{"compound": "BaTi2Ir2", "space_group": "#139", "method": "DFT (r2SCAN)", "volume [Å³ per atom]": 21.3}
{"compound": "Ag2S", "space_group": "Cmcm", "method": "PET-MAD-S 1.6 (machine-learned potential)", "volume [Å³ per atom]": 20.3, "experiment": "Ag2S (P21/c): volume 18.95 Å³/atom (diffraction)"}